Within DFT (PBEsol), chalcopyrite Sb2SiZn is found to have an elastic tensor component C33 of 85.30 GPa, an elastic tensor component C44 of 41.52 GPa, a highest Γ-point phonon frequency of the simulation cell of 337.3 1/cm, a polycrystalline Poisson's ratio ν (Hill average) of 0.262, a longitudinal sound speed in the polycrystalline material of 4.387 km/s and a transverse wave speed cT in a polycrystalline solid of 2.492 km/s.
Within vdW-DF3-opt2, NiO [Fm-3m] is found to have an elastic tensor component C33 of 372 GPa, an elastic tensor component C44 of 57.0 GPa and an elastic tensor component C66 of 57.0 GPa. In experiments on it, the C44 is 109.5 GPa (single crystal, 300 K, smoothed values from one set of single-crystal measurements).